Calculated properties

compound, space group, system, expt., functional, electronic heat capacity coefficient γ [mJ/(mol K²)]
delafossite PdCoO₂, R3̄m, +1% uniaxial strain along [0001], unstrained PdCoO2 (R-3m): Sommerfeld coefficient = 1.28 mJ/(mol K²), PBEsol+DMFT, 1.492
tetragonal Ir₂Rh₃Al₅, P4/mmm, -, -, PBEsol+DMFT, 6.14